Simulation summary

Task: estimate the DFT-r2SCAN result for Sr2Pd4AgGa3 in P-4m2.
Answer: volume 20 Å³/atom

Q: What does WC give for SrMg3PbN4 in Cm?
A: The volume is 15 Å³/atom.

Task: estimate the r2SCAN+rVV10 result for Ba2CaCu2Si2 in P-3m1.
Answer: volume 28 Å³/atom

Q: What does PET-MAD-S 1.6 (machine-learned potential) give for Ba2SnIn in Cm (-3% uniaxial strain along [100])?
A: The volume is 45 Å³/atom.

Task: estimate the rSCAN result for SrRuO3 in P21/m.
Answer: volume 13 Å³/atom
Experiment gives SrRuO3 (Pnma) a volume of 12.08 Å³/atom (diffraction).

Q: What does DFT-r2SCAN give for a randomly mixed alloy of Fe2Mn0.5V0.5Al in I4mm?
A: The volume is 12 Å³/atom.

Q: What does DFT-HSE06 give for Ta2NbPt in P4/mmm?
A: The volume is 17 Å³/atom.

Q: What does DFT-r2SCAN give for Ba2Au5Ge2 in P4/mmm?
A: The volume is 27 Å³/atom.

Q: What does DFT-r2SCAN give for YZnSn2 in P4/mmm?
A: The volume is 23 Å³/atom.

Q: What does SCAN give for wurtzite SiC (-1.6% uniaxial deformation along [1-100])?
A: The volume is 10 Å³/atom.
When unstrained SiC (P63mc) is measured, the volume is 10.34 Å³/atom (diffraction).

Task: estimate the HISS result for Cu2MgSiSe2Te2 in Fmm2.
Answer: volume 25 Å³/atom

Task: estimate the DFT-r2SCAN result for Sc3MnPd12 in P4/mmm.
Answer: volume 15 Å³/atom

Task: estimate the DFT-r2SCAN result for Pd3Al in I4/mcm.
Answer: volume 15 Å³/atom

Task: estimate the DFT-r2SCAN result for Ga3AlSb2As2 in Fmm2.
Answer: volume 26 Å³/atom

Task: estimate the DFT-r2SCAN result for HfTiMoZn in F-43m.
Answer: volume 17 Å³/atom

Task: estimate the DFT-PBEsol result for LuZn4 in I4/mmm.
Answer: volume 16 Å³/atom